monoclinic ScZrTe$_4$ in #10 by r2SCAN+rVV10 → volume-specific absorption cross-section σ$_{abs}$/V of a small sphere in H₂O (400–700 nm) 21 μm²/μm³, volume-specific absorption cross-section σ$_{abs}$/V of a small sphere in H₂O (700–1350 nm) 8.0 μm²/μm³
monoclinic ZrTiCo in #11 by DFT-r2SCAN → ρλ along the worst axis 34.1 ×10⁻¹⁶ Ω m²
rhombohedral Tl$_3$USb$_3$S$_8$ in #166, neutral S monovacancy (V$_{S}$), 6c site (0, 0, 0.26), under S-rich conditions by r2SCAN+rVV10 (remark: Another defect let the crystal relax to a form that is 4 meV per atom lower, so the crystal is unstable at 0 K) → unrelaxed defect formation energy 1.90 eV, change in total magnetization 0.0 μ_B
tetragonal Mg$_5$AuGa$_4$ in #123 by DFT-r2SCAN → Mg–Au nearest-neighbor distance 2.83 Å, Mg–Ga nearest-neighbor distance 2.88 Å
monoclinic MgMn$_2$Br$_6$ in #12 by DFT-HSE06 → computed energy gap 4.31 eV
monoclinic ordered HfSe$_{1.25}$Te$_{0.75}$ in #6, isolated sheet, number of layers: 1 by rVV10 → cleavage energy 0.38 J/m²
orthorhombic SrFe$_2$Si$_2$ in #70 by DFT-r2SCAN → ρλ along the worst axis 95.3 ×10⁻¹⁶ Ω m²
rhombohedral CrSbS$_2$ in #166 by DFT-r2SCAN → ħω_p (intraband, unscreened) 4.91 eV, minimum unscreened plasma energy over polarizations 1.10 eV, lowest plasmon energy 19.85 eV, interband threshold energy E$_{ib}$ 0.73 eV, solar absorptivity of the opaque material 49 %, T$_{lum}$ (film thickness 10 nm) 35 %
YAsTe in Pnma, (102) surface, ending in half a plane of As over As, from the bulk band edges by DFT-HSE06 → E$_{vac}$ − E$_{CBM}$ 4.63 eV
orthorhombic Sr$_4$RhTaO$_8$ in #65, H interstitial (H$_{i}$) by r2SCAN with HSE06 band edges (remark: further charges may be stable) → (1-/1+) CTL above the VBM 2.43 eV, (1-/1+) CTL below the CBM 1.06 eV
Cu (001)/B-terminated rhenium diboride-type ReB$_2$ (0001) interface by r2SCAN+rVV10 → ideal work of separation (W$_{sep}$) 2.91 J/m², work of adhesion (lesser of the work of separation and twice the metal surface energy) 2.91 J/m², contact angle θ 64 °, equilibrium interfacial distance d$_0$ 1.73 Å
Sr2BiPoO6 in P21/c by DFT-r2SCAN → T$_{lum}$ (film thickness 10 nm) 89 %, spectral extent of optical hyperbolicity 0.00 eV, mean interband ε″ (800–2500 nm) 0.19
trigonal CsLiCeBr$_6$ in #163 by r2SCAN+rVV10 → cell volume per atom 39.0 Å³ per atom
C40H26Br2 in C2 by r2SCAN+rVV10 shifted to the HSE06 gap → absorption threshold for vertical transitions at α = 1 μm⁻¹ 3.17 eV, computed absorption onset relative to the band gap 0.12 eV, absorption threshold for vertical transitions at α = 10 μm⁻¹ 3.17 eV, α$_{dir}$(589 nm) 0.00 per μm, ideal PCE at 0.5 μm absorber thickness (direct transitions only) 2.4 %
orthorhombic Li$_3$AuI$_4$ in #31 by r2SCAN+rVV10 → energy above the convex hull 66 meV/atom, E$_{coh}$ 2.78 eV per atom, density ρ 4.70 g/cm³, formation energy E$_f$ calculated with spin–orbit coupling (SOC) -0.948 eV per atom
A15 Nb$_3$Ir, uniaxially strained by -0.5% along [111] by PET-OMAD-S (machine-learned potential) → cell volume per atom 16.7 Å³ per atom [observed: unstrained Nb3Ir (Pm-3n): volume = 16.92 Å³/atom (diffraction)]
trigonal Sc$_3$Zn$_2$Ge in #164 by DFT-PBEsol → wavenumber of the lowest-lying optical phonon at the Brillouin zone centre (negative if imaginary) 106.3 cm-1
tetragonal CaMn$_2$P$_2$ in #139, antiferromagnetic order between adjacent (110) planes by DFT-PBEsol → magnetization M 0.00 μB per atom
CsCl-type nickel monoaluminide, uniaxially strained by -1% along [110] by DFT-PBEsol → wavenumber of the lowest-lying optical phonon at the Brillouin zone centre (negative if imaginary) 299.0 cm-1
monoclinic TlBaVS$_4$ in #11 by r2SCAN+rVV10 → cell volume per atom 27.2 Å³ per atom
Pt2TiS6 in C2/m by r2SCAN+rVV10 → m$_e$* along b 0.24 m_e, m$_e$* at 3° from a 4.5 m_e, electron mass 3° off the ab-plane normal 40 m_e
tetragonal SrFeSi$_4$O$_{10}$ in #130 by r2SCAN+U → Si–O nearest-neighbor distance 1.59 Å, Fe–O nearest-neighbor distance 2.00 Å, Sr–O nearest-neighbor distance 2.52 Å
tetragonal Y$_2$MgZrO in #123 by DFT-r2SCAN → λ$_{dip}$ (reflectance) 610 nm, reflectivity at the dip 48 %
orthorhombic TiCoH$_3$ in #63 by DFT-r2SCAN → density ρ 5.33 g/cm³, energy relative to competing phases 20 meV/atom, E$_{coh}$ 3.59 eV per atom, DOS at the Fermi level 0.30 per eV per atom
Ruddlesden-Popper strontium orthotitanate in #139 by DFT-r2SCAN → r2SCAN full-QHA average linear CTE at room temperature 11.8 ×10⁻⁶ K⁻¹, proportion of the positive part of the thermal expansion coefficient α at room temperature cancelled by phonons with Grüneisen parameter γ < 0, from the r2SCAN functional 0.00 % [observed: linear thermal expansion coefficient = 12.7 10⁻⁶/K (K2NiF4 type, along c, 298 to 1273 K)]
chalcopyrite MgGeSb$_2$, Al-on-Ge substitution (Al$_{Ge}$), optimal growth conditions for forming the defect by r2SCAN+rVV10 with HSE06 band edges → E$_{form}$ at the VBM (q = 0) 0.40 eV, E$_{form}$ at the VBM (q = -1) 0.42 eV
Ti5Co in Cmcm, (111) surface, no spin by DFT-r2SCAN → E$_{surf}$ 2.09 J/m²
hexagonal LuIr$_3$B$_2$ in #191 by DFT-r2SCAN → cell volume per atom 13.2 Å³ per atom
orthorhombic MgCr$_2$O$_5$ in #63 by PET-OMat-S (machine-learned potential) (remark: doubtful: it relaxed to a cell whose proportions differ from the given one's by over 8%; without LO-TO splitting) → highest optical phonon frequency at Γ 856 cm-1
orthorhombic MgNiAl in #74 by DFT-r2SCAN → ρλ along the worst axis 24.0 ×10⁻¹⁶ Ω m²
monoclinic Pb$_4$O(PO$_4$)$_2$ in #14 by DFT-r2SCAN → mean atoms-in-molecules (AIM) charge on Pb 1.44 e, mean atoms-in-molecules (AIM) charge on P 3.85 e, mean atoms-in-molecules (AIM) charge on O -1.49 e
corundum (alumina), Si-C pair (Si$_{Al}$–C$_{O}$) by DFT-HSE06 (remark: the host may rearrange around C_O–Si_Al(+7); C_O–Si_Al(+7) may not be converged; shallow levels aren't counted) → maximum stable charge 7 e